First-principles data

compound	space group	system	observed	theory	result
orthorhombic VRh	No. 65	-	-	DFT (LDA)	electronic DOS in a window of about ±0.2 eV centered on the Fermi energy 0.815 states/eV per atom; mean carrier speed at the Fermi energy 2.639 10⁵ m/s
Mg2Ir2Zn	P4/mbm	-	-	DFT (r2SCAN)	unscreened Drude plasma energy 3.81 eV; minimum Drude plasma frequency over polarization directions 2.79 eV; lowest plasmon energy ħω_pl 14.66 eV; percentage of solar radiation absorbed by an opaque slab 47 %; fraction of daylight transmitted by a 10-nm-thick film 21 %; spectral width of the hyperbolic regime 0.45 eV
Sr2Ca(AsO4)2	R-3m	electrons	-	r2SCAN + SOC	Seebeck coefficient α for a doping density of 1e+18/cm³ at 900 K -530 uV/K; Seebeck coefficient α for a doping density of 1e+19/cm³ at 900 K -333 uV/K; Seebeck coefficient α for a doping density of 1e+20/cm³ at 900 K -152 uV/K
CsIBr2	R-3m	-	-	DFT (r2SCAN)	electron band mass 0.88 m_0
hexagonal Hf6Sn2B	No. 189	-	-	DFT (r2SCAN)	average volume per atom 19.9 Å³/atom
C2H7IN6	Pna21	-	volume = 12.54 Å³/atom (200 K, diffraction)	r2SCAN+rVV10	average volume per atom 11.8 Å³/atom
orthorhombic Ca2BiO2(AsO4)	No. 36	O-site N, site 4a at 0 0.18 0.76	-	hybrid DFT (HSE06)	(+1/0) charge transition level above the VBM 0.53 eV; (+1/0) charge transition level below the CBM 4.00 eV; (0/-1) charge transition level above the VBM 1.51 eV; (0/-1) charge transition level below the CBM 3.02 eV
cubic YCu4In	No. 216	neutral Y vacancy, Y-rich	-	DFT (r2SCAN)	defect formation energy 2.73 eV
orthorhombic Y2Cu5Bi	No. 25	-	-	DFT (r2SCAN)	heat of formation -0.35 eV/atom
Ba3TiS5	I4/mcm	neutral S vacancy, site 4c at 0 0 0, S-rich	-	r2SCAN+rVV10	defect formation energy 3.23 eV
monoclinic La5Co2Cu5	No. 12	-	-	DFT (r2SCAN)	V_zz at the Co nucleus -2.40 ×10²¹ V/m²; EFG asymmetry parameter η at the Co site 0.96; absolute value of eQV_zz/h at the cobalt nucleus 24.4 MHz; highest NQR transition frequency for Co 4.71 MHz
orthorhombic TiVW2N2	No. 44	-	-	DFT (r2SCAN)	heat of formation -0.71 eV/atom
orthorhombic Ba2Sn2Bi (010) surface	No. 65	-	-	r2SCAN+rVV10	specific surface energy 0.39 J m-2
tetragonal BaPtAuSn2 (001) surface	No. 129	Ba-terminated, with Sn beneath	-	DFT (r2SCAN)	work function φ 1.80 eV
double perovskite La2MgZrO6	-	at 300 K	-	DFT (r2SCAN)	median mean free path of heat carriers 55 nm; v_median of heat-carrying phonons 3.1 km/s; median heat-carrier lifetime 15 ps
triclinic Hf7TiO16	No. 2	-	-	DFT (r2SCAN)	net spin moment 0.00 μ_B/atom